Q: What does r2SCAN+rVV10 with HSE06 band edges give for magnesium replacing copper (MgCu) in In2Cu2Te3S in C2, No. 5?
A: The transition level above valence band (+1/0) is 0.98 eV and the transition level below conduction band (+1/0) is 0.01 eV.

Q: What does r2SCAN+U+rVV10 give for ZnCoTeO3Br2 in Pccn, No. 56?
A: The nearest neighbours (Te–O) is 1.88 Å, the nearest neighbours (Zn–O) is 1.94 Å, the nearest neighbours (Co–O) is 2.01 Å and the nearest neighbours (Zn–Br) is 2.38 Å.

Q: What does r2SCAN give for PbSn4GeSi2 in I-4, No. 82?
A: The density of states within about 0.4 eV of the Fermi level is 0.052 states/eV per atom, the highest zone-centre vibration of the computed cell is 341.8 cm⁻¹ and the energy of mixing from Sn2GeSi and Sn2PbSi in the I-42d structure is 16.16 meV/atom.

Q: What does r2SCAN with HSE06 band edges give for antimony replacing gallium (SbGa) in beta-gallia (4i site at (0.34, 0, 0.19), under the growth conditions most favorable for the defect)?
A: The formation energy with Fermi level at valence band top (charge +2) is -4.81 eV and the formation energy with Fermi level at valence band top (charge 0) is 2.18 eV.

Q: What does r2SCAN give for La6C2O2N in C2/m?
A: The magnetisation is 0.056 T and the spin polarisation at Fermi level is 6 %.

Q: What does r2SCAN+rVV10 give for KCsSiTe2Se in C2/m, No. 12?
A: The field gradient Vzz (Cs) is 5.25 ×10²¹ V/m², the field gradient's asymmetry (Cs) is 0.24, the quadrupole coupling size (Cs) is 0.435 MHz, the highest NQR line (Cs) is 0.093 MHz, the field gradient Vzz (K) is -1.08 ×10²¹ V/m² and the field gradient's asymmetry (K) is 0.27.

Task: estimate the r2SCAN result for inverse spinel dimagnesium titanate in Imma, No. 74.
Answer: electron density of states mass 2.6 m_e, effective density of conduction states at 300 K 1e+20 per cm³, distance to the next conduction band 0.61 eV, hole mass 4.0 m_e, hole density of states mass 10 m_e and effective density of valence states at 300 K 8.4e+20 per cm³

Q: What does r2SCAN give for Ba3ScNp2O9 in Cm?
A: The energy above hull is 22 meV/atom, the cohesive energy is 6.40 eV/atom and the density is 7.45 g/cm³.

Q: What does r2SCAN give for Al2GaZn in P4/mmm, No. 123?
A: The bulk modulus is 82 GPa.

Task: estimate the r2SCAN+rVV10 result for the ScBi3S6 (21-34) surface in R-3, No. 148 (terminated by Bi2S3 over S).
Answer: tensile surface stress averaged over directions 0.4 N/m

Q: What does r2SCAN+rVV10 give for In3Se2S2 in C2/m, No. 12?
A: The states at the Fermi level is 0.17 per eV per atom.

Q: What does r2SCAN+rVV10 give for NbS2Br2 in C2/m, No. 12 (T/K = 300)?
A: The lattice thermal conductivity within one 100 nm grain (a) is 3.7 W/(m K), the lattice thermal conductivity within one 100 nm grain (b) is 5.0 W/(m K) and the lattice thermal conductivity within one 100 nm grain (c) is 0.95 W/(m K).

Q: What does HSE06 + spin-orbit coupling give for electrons in Rb2KInF6 in Fm-3m?
A: The highest power factor over relaxation time (300 K) is 3.1 ×10¹⁰ W/(m K² s), the highest power factor over relaxation time (600 K) is 8.5 ×10¹⁰ W/(m K² s) and the highest power factor over relaxation time (900 K) is 15 ×10¹⁰ W/(m K² s).

Task: estimate the r2SCAN+D3(BJ) result for LaGeTe3 in P-31m.
Answer: volume 37 Å³ per atom

Q: What does HSE06 give for MnRaO2 in P3121, No. 152?
A: The computed least direct gap is 2.47 eV and the computed band gap with spin-orbit coupling is 2.27 eV.

Q: What does HSE06 give for BaSeS in Cccm?
A: The computed least direct gap is 1.89 eV and the computed band gap with spin-orbit coupling is 1.56 eV.

Q: What does r2SCAN give for Co3Fe in P4/nmm, No. 129?
A: The energy of formation is -0.1 eV per atom.

Q: What does r2SCAN+rVV10 give for C32H26CuN8O10 in P-1?
A: The magnetisation is 0.015 T.

Task: estimate the r2SCAN result for Ag6MgY5 in Immm, No. 71.
Answer: absorption of a small sphere in water (400 to 700 nm) 33 μm²/μm³ and absorption of a small sphere in water (700 to 1350 nm) 6.3 μm²/μm³

Task: estimate the r2SCAN result for neodymium oxide fluoride in Pnma, No. 62 (remark: without LO-TO splitting).
Answer: top optical phonon 535 cm⁻¹
Measurements on NdOF (R-3m) find a highest zone-centre phonon of 431.6 cm⁻¹ (powder, 1.7 K, Raman).

Q: What does r2SCAN+rVV10 give for ZrOTe in P4/nmm?
A: The vibrational free energy (50 K) is 45 meV/atom, the vibrational free energy (100 K) is 42 meV/atom, the vibrational free energy (200 K) is 26 meV/atom, the vibrational free energy (298 K) is 1 meV/atom, the vibrational free energy (600 K) is -115 meV/atom and the vibrational free energy (1000 K) is -327 meV/atom.

Task: estimate the RPBE result for chalcopyrite ZGP in I-42d, No. 122.
Answer: lattice constant a 5.554 Å and lattice constant c 10.935 Å
As measured, it has a = 5.463, c = 10.74 Å (chalcopyrite, 298 K).

Q: What does r2SCAN+rVV10 give for C12H8Cl2CoN4S2 in P-1, No. 2?
A: The mean electron mass is 18.00 electron masses.

Q: What does r2SCAN+rVV10 give for TlH3S in Pmc21, No. 26?
A: The hole density of states mass is 1.1 m_e, the effective density of valence states at 300 K is 2.8e+19 per cm³ and the distance to the next valence band is 0.35 eV.

Task: estimate the MACE-MPA-0 (machine-learned potential) result for BiCaS2Br in C2/m, No. 12 (+1% biaxial strain parallel to (010)).
Answer: energy relative to the unstrained cell 0.896 meV/atom and mean in-plane stress, positive in tension 0.495 GPa

Q: What does r2SCAN give for Pt3Pd in I4/mmm, No. 139?
A: The shear modulus is 60.8 GPa, the Young's modulus is 168 GPa, the Poisson ratio is 0.38, the density is 18.9 g/cm³, the hydrostatic bulk modulus is 241 GPa and the universal anisotropy index is 0.56.

Task: estimate the r2SCAN result for Sr6GaRu2O12 in C2/m (at 600 K).
Answer: frequency below which heat is carried in 100 nm grains (50%) 67 cm-1 and frequency below which heat is carried in 100 nm grains (90%) 248 cm-1

Task: estimate the r2SCAN result for Ni2Ge on In2AsP(001).
Answer: interface energy 0.892 J/m²

Q: What does PBEsol + spin-orbit coupling give for Pt3Si in C2/m, No. 12?
A: The phonon energy below which half of the resistivity at 77 K lies is 11 meV.

Task: estimate the PBEsol+U result for NbTaFeO6 in Cm, No. 8 (parallel spin alignment).
Answer: largest spin moment on one atom 3.340 μB

Q: What does AMSET without the carriers' screening of phonons (r2SCAN's bands fitted to HSE06's, with spin-orbit coupling) give for Cu2ZnSiTe2Se2 in C2 (temperature: 600, bands: hse06, carriers: electrons, doping: 19)?
A: The Seebeck coefficient with 10¹⁹ electrons per cm³ at 600 K by AMSET is -275 μV/K, the peak power factor with electrons at 600 K by AMSET along the best axis is 22.1 μW/(cm K²) and the ratio of the best axis's peak power factor with electrons at 600 K by AMSET to the worst axis's at that doping is 2.2.

Task: estimate the r2SCAN result for Mg5Pt4Sn in P4/mmm.
Answer: absorption of a small sphere in water (400 to 700 nm) 17 μm²/μm³ and absorption of a small sphere in water (700 to 1350 nm) 3.2 μm²/μm³